Simulation summary

r2SCAN+U+rVV10 gives CrTi2O6 in P-31m a density of 4.54 g/cm³, an energy above competing phases of 138 meV/atom and a states at Fermi level of 0.19 per eV per atom.

DFT (r2SCAN) gives K2YIO6 in Fm-3m a distance to the next valence band of 0.00 eV.

DFT (r2SCAN) gives WPt12Sn3 in P4/mmm a field gradient Vzz (W) of -4.26 ×10²¹ V/m² and a field gradient's asymmetry (W) of 0.00.

hybrid DFT (HSE06) predicts that SrIr2Si2 (100) in P4/nmm (4.1-Å-thick slab) has a work function of 3.48 eV.

HSE06 + SOC predicts that holes in Y2SnF8 in C2/m has a Seebeck coefficient at 600 K (doping 1e+18 per cm³) of 720 μV/K, a Seebeck coefficient at 600 K (doping 1e+19 per cm³) of 522 μV/K, a Seebeck coefficient at 600 K (doping 1e+20 per cm³) of 324 μV/K and a Seebeck coefficient at 600 K (doping 1e+21 per cm³) of 130 μV/K.

r2SCAN+rVV10 predicts that HgCdTe2 in Pbcn has an electrons per atom (filled shells, Hg 5d) of 9.9, a band centre from the valence band top (filled shells, Hg 5d) of -6.74 eV, an electrons per atom (filled shells, Cd 4d) of 10, a band centre from the valence band top (filled shells, Cd 4d) of -8.16 eV, an electrons per atom (filled shells, Te 5s) of 1.9 and a band centre from the valence band top (filled shells, Te 5s) of -10.60 eV.

DFT-LDA gives ScGa2AlN4 in P2/m a volume of 9.4 Å³/atom.

hybrid DFT (HSE06) gives BeSnP2 in I-42d a complexity factor of the electrons in HSE06 of 3.9, an electron mass in HSE06, in the lightest direction of 0.24 mₑ, an electron mass in HSE06, in the heaviest direction of 2.44 mₑ, a least vertical distance from the electrons' band to the next, near its edge, in HSE06 of 0.12 eV, an assured complexity factor of the electrons in HSE06 of 3.9 and an assured density-of-states mass of the electrons in HSE06 of 0.87 mₑ.

DFT (PBEsol) gives CoNiInSb in Pmma a volume of 16.7 Å³/atom.

r2SCAN shifted to the HSE06 gap predicts that CuCoS2 in R-3m has a calculated onset above band gap of 1.20 eV, an onset of direct absorption at 10 per μm of 2.59 eV, a direct absorption at 589 nm of 0.00 per μm and an efficiency of an ideal solar cell 0.5 μm thick by direct absorption of 5.3 %.

r2SCAN+SOC predicts that BaMgAg2 in R-3m has a volume of 28.6 Å³/atom.

DFT (r2SCAN) gives double perovskite LiLa2NbO6 (under +4.5% shear between [001] and [010]) a lowest optical phonon at the zone centre (negative if imaginary) of 66.87 cm⁻¹.

r2SCAN+rVV10 with HSE06 band edges gives the RuAl (110)/ML BiOCl contact (remark: this method failed a lab check: a barrier's change between two contacts, against spectra) a hole barrier of 3.787 eV.

DFT (r2SCAN) gives Ba3Ru2O9 in R-3c a density of 6.26 g/cm³, an energy above competing phases of -19 meV/atom, a cohesive energy of 5.18 eV/atom and a states at Fermi level of 0.48 per eV per atom.

DFT (r2SCAN) gives BaNi8P4 in I4/m a field gradient Vzz (Ba) of 12.9 ×10²¹ V/m², a field gradient's asymmetry (Ba) of 0.00, a quadrupole coupling size (Ba) of 73.4 MHz, a highest NQR line (Ba) of 36.7 MHz, a field gradient Vzz (P) of -2.46 ×10²¹ V/m² and a field gradient's asymmetry (P) of 0.38.

r2SCAN+U gives TaMoO5 in C2/c a mean electron mass of 0.67 m_e.

optB88-vdW gives Ag2ZnGa2 in P-3m1 a density of states within about 0.2 eV of the Fermi level of 0.214 states/eV per atom.

r2SCAN+D3(BJ)+SOC predicts that MoRh2Al (110) in P4/mmm (4.0-Å-thick slab) has a surface energy of 2.92 J/m2.

DFT (r2SCAN) predicts that D019 Fe3Sn in P63/mmc (+1.8% shear strain between [11-20] and [0001]) has a density of states within about 0.2 eV of the Fermi level of 0.533 states/eV per atom, a spin polarisation near the Fermi level of -31.80 %, a largest spin moment on one atom of 2.794 μB, an energy relative to the unstrained cell of 0.739 meV/atom and a shear stress of 0.888 GPa. Measurements on unstrained Fe3Sn (D0_19, P63/mmc) find an ordered moment of 2.27 μB (for Fe, 77 K).

r2SCAN shifted to the HSE06 gap predicts that SrCe2PN5 in I4/mcm has a refractive index at 589 nm (across c) of 4.04 and a refractive index at 589 nm (along c) of 3.50.

DFT (r2SCAN) gives V4RuGa in P4/mmm a nearest neighbours (V–V) of 2.56 Å, a nearest neighbours (V–Ru) of 2.62 Å and a nearest neighbours (V–Ga) of 2.64 Å.

r2SCAN+D3(BJ) predicts that Sn2WMoS8 in P3m1 (-1.5% uniaxial strain along [1-100]) (remark: doubtful: so small a gap may close between the k-points) has a calculated band gap of 0.02 eV.

PET-OMat-S (machine-learned potential) gives InGaSe2 in Imma a volume of 24.1 Å³/atom.

hybrid DFT (HSE06) gives ilmenite-type magnesium metagermanate a calculated band gap of 5.94 eV. As measured, MgGeO3 (Pbca) has an optical gap of 5.68 eV (polycrystal, 295 K, diffuse reflectance).

DFT (PBEsol) gives Fe5Co2Pt in I-4m2 (remark: doubtful: the cells may differ in a second way, such as a distortion that only some of them made, so their differences needn't come from the stated change) a density of 10.55 g/cm³ and a mean distance from the Pt site to its 12 nearest neighbours of 2.626 Å.

r2SCAN+rVV10 gives tetragonal BaTiO3 (100) deposited on tetragonal GeO2 (100) a work of separation of 1.18 J/m², a shortest distance across of 1.81 Å and an interface dipole of -1.30 eV.

DFT (r2SCAN) predicts that TaRhB in Cmcm has a resistivity times mean free path along worst axis of 23.5 ×10⁻¹⁶ Ω m² and a spin polarisation of current of 12 %.

r2SCAN+rVV10 gives IrIBr6 in C2/m an electrons per atom (filled shells, Ir 5d) of 7.4, a band centre from the Fermi level (filled shells, Ir 5d) of -3.22 eV, an electrons per atom (filled shells, I 5p) of 4.7, a band centre from the Fermi level (filled shells, I 5p) of -2.34 eV, an electrons per atom (filled shells, Br 4p) of 5.2 and a band centre from the Fermi level (filled shells, Br 4p) of -2.67 eV.

DFT (r2SCAN) gives Mg4Cu2Ga5 in P2/m a bulk modulus of 66 GPa.

DFT (r2SCAN) gives Sr3BCNCl2 in Pnma (temperature: 300 K) a lattice thermal conductivity of 1.6 W/(m K), an isotopically pure lattice thermal conductivity of 1.7 W/(m K), a lattice thermal conductivity in 100 nm grains of 1.5 W/(m K), a lattice thermal diffusivity of 1.0 mm²/s, an isochoric heat capacity of 1.59 MJ/(m³ K) and a heat capacity weighted anharmonic linewidth percent of frequency of 2.7.

DFT (r2SCAN) predicts that aluminum tantalate (AlTaO4) in C2/m has an isochoric specific heat at 298 K of 0.384 J/(g K).

DD-RSH-CAM predicts that the hydrogen self-interstitial in Li2(OH)I in Pnma has a transition level above valence band (+1/-1) of 4.61 eV and a transition level below conduction band (+1/-1) of 2.72 eV.